First-principles data

Task: estimate the r2SCAN+rVV10 with HSE06 band edges result for the S vacancy (V_S) in ordered ZrSe0.5S1.5 (C2/m) (4i site at (0.37, 0, 0.05), under the growth conditions most favorable for the defect) (remark: further charges may be stable).
Answer: defect formation energy at mid-gap 0.89 eV

Q: What does r2SCAN + SOC give for electron transport in CaAl2Si2-type BaMg2As2?
A: The Seebeck coefficient S at T = 900 K and doping concentration 1e+18 cm⁻³ is -670 μV K⁻¹, the Seebeck coefficient S at T = 900 K and doping concentration 1e+19 cm⁻³ is -474 μV K⁻¹, the Seebeck coefficient S at T = 900 K and doping concentration 1e+20 cm⁻³ is -279 μV K⁻¹ and the Seebeck coefficient S at T = 900 K and doping concentration 1e+21 cm⁻³ is -108 μV K⁻¹.

Task: estimate the DD-RSH-CAM result for O vacancy in breyite (CaSiO3) (P-1) (site 2i at 0.41 0.38 0.41) (remark: further charges may be stable).
Answer: ε(0/2+) − Ev 4.97 eV and Ec − ε(0/2+) 3.90 eV

Q: What does r2SCAN+rVV10 with HSE06 band edges give for Pnma YF3(111) on Immm RbO(011)?
A: The VBM of YF3 relative to RbO is -5.90 eV and the CBM of YF3 relative to RbO is 0.911 eV.

Task: estimate the r2SCAN meta-GGA result for L12 FePd3.
Answer: total magnetic moment per atom 1.10 μB/atom
In the lab, it shows a saturation moment per atom of 1.09 μB (experimental moment per formula unit).

Task: estimate the r2SCAN + SOC result for holes in MgHg2Te3 (Cmc21) (remark: The undoped crystal's own electrons and holes change the coefficient by 10 μV/K or more up to 10¹⁸ per cm³ at 600 K and up to 10¹⁹ at 900 K, and the second set's often at heavier doping and lower temperature too. Those values, of which some even have their sign reversed, hang on the gap, and on giving electrons and holes the same relaxation time. r2SCAN usually makes a gap too narrow. HSE06 gives these bands a gap of 0.83 eV).
Answer: Seebeck coefficient S at T = 900 K and doping concentration 1e+18 cm⁻³ -20 μV K⁻¹, Seebeck coefficient S at T = 900 K and doping concentration 1e+19 cm⁻³ 404 μV K⁻¹, Seebeck coefficient S at T = 900 K and doping concentration 1e+20 cm⁻³ 238 μV K⁻¹ and Seebeck coefficient S at T = 900 K and doping concentration 1e+21 cm⁻³ 83 μV K⁻¹

Task: estimate the r2SCAN meta-GGA result for Au5Ge2 (C2/c).
Answer: density of states at the Fermi level with spin-orbit coupling 0.37 per eV per atom

Task: estimate the r2SCAN + SOC result for Rb2PbCl2F4 (I4/mmm).
Answer: spin splitting ΔEVB 0.00 meV, spin-splitting coefficient αVB 0.00 eV Å, SOC-induced conduction-band spin splitting 0.00 meV and spin-splitting coefficient α for conduction electrons 0.00 eV Å

Q: What does r2SCAN meta-GGA give for MgZnSeS (P3m1)?
A: The ωLO,max is 389 cm^-1.

Q: What does r2SCAN meta-GGA give for Ca4PdAu (P4/mmm)?
A: The principal component of the electric field gradient at the calcium site is -0.16 ×10²¹ V/m², the Ca-site field-gradient asymmetry parameter is 0.99, the absolute value of the nuclear quadrupole coupling constant of calcium is 0.159 MHz, the highest Ca NQR frequency is 0.031 MHz, the principal component of the electric field gradient at the palladium site is 0.36 ×10²¹ V/m² and the Pd-site field-gradient asymmetry parameter is 0.00.

Q: What does r2SCAN+rVV10 give for a PtTe2/WSe2 heterobilayer?
A: The interfacial binding energy (Eb) is 15.68 meV/Å^2, the interlayer distance is 3.65 Å and the interface dipole Δ is -0.009 eV.

Q: What does phonons at Γ and the response to a field (r2SCAN+rVV10) give for Si2Te3 (C2/m) (temperature: 900, bands: hse06, carriers: electrons, doping: 19)?
A: The static dielectric constant used in AMSET is 8.4 and the polar phonon effective energy ħω_eff is 27 meV.